First-principles data

Crystal, Space group, Case, Theory, Calculated band-gap energy [eV], experiment
BaHgIn, P63/mmc, -, HSE06, 0.00, -
Cs2MgZn3F12, R-3m, -, HSE06, 0.00, -
Pd4Cu5, I4/mmm, -, HISS, 0.00, -
Hf2RuPt3Si4, P-4m2, P = 15 GPa, r²SCAN, 0.00, -
Zr3Ti3C2N4, Pmm2, +2.4% uniaxial deformation along [010], GGA-PBEsol, 0.00, -
carlinite (Tl2S), -, structure from r2SCAN with the rVV10 vdW correction, CAM-B3LYP, 3.57, "band gap = 1.12 eV (anti-CdI2-type superstructure, optical absorption)"
Sr3Sc2O5Te, P4/mmm, -, HSE06, 3.16, -
In3AlP3Sb, R3m, +1.12% [0001]/[11-20] shear strain, HSE06, 0.16, -
GaAm2SbO7, Imma, -, HSE06, 2.21, -
C13H15N5O2S, P-1, -, HSE06, 3.88, -
Y3Pt8Cu, R3m, -, r²SCAN, 0.00, -
WC-type ZrS, P-6m2, +2% biaxial strain in the (10-10) plane, rMS-RPBEl, 0.00, "unstrained ZrS (NaCl type, Fm-3m): band gap = 0 eV (a metal, no gap)"
Mg(VO)2(PO4)2, P21/c, -, HSE06, 3.42, -
FeAgZn, P4/nmm, -, r²SCAN, 0.00, -
Sr5Ta4O15, P-3m1, -, HSE06, 4.57, "band gap = 4.51 eV (powder, optical absorption)"
La3PSe2, Immm, "(001) facet, 12.8 Å slab", HSE06, 0.00, -